Simulation summary

Formula & Symmetry & Theory & Result & experiment \\
\hline
Na₂(N₃)(OCN) & R3m & r²SCAN & highest Γ-point phonon frequency without LO–TO splitting 2320 1/cm & - \\
NaBa2IO6 & Fm-3m & r²SCAN & highest Γ-point phonon frequency without LO–TO splitting 721 1/cm; ratio of strongest-line to total infrared intensity (I_max/I_tot) 38 %; integrated intensity of the strongest infrared band 1895 km/mol per formula unit; total IR intensity per unit volume 33.88 km/mol per Å³ & highest zone-centre phonon 717 cm⁻¹ (powder, Raman spectroscopy) \\
LaIrS₆ & R3̄ & r²SCAN & highest Γ-point phonon frequency without LO–TO splitting 481 1/cm; position of the strongest Raman peak 365 1/cm; dS/dΩ of the strongest Raman line with ω > 50 cm⁻¹ 1193.7 10⁻⁹ per cm and steradian; total Raman scattering efficiency above 50 cm⁻¹ (excluding LO modes) 4750.3 10⁻⁹ per cm and steradian; integrated intensity of the dominant Raman line normalised to the sum over all lines above 50 cm⁻¹ (LO lines excluded) 25 % & - \\
Ta2WH2 & I4/mmm & r²SCAN & highest Γ-point phonon frequency without LO–TO splitting 1270 1/cm; lowest optical phonon frequency 123 1/cm; vibrational frequency of hydrogen moving in phase with its own copies 1191 1/cm & - \\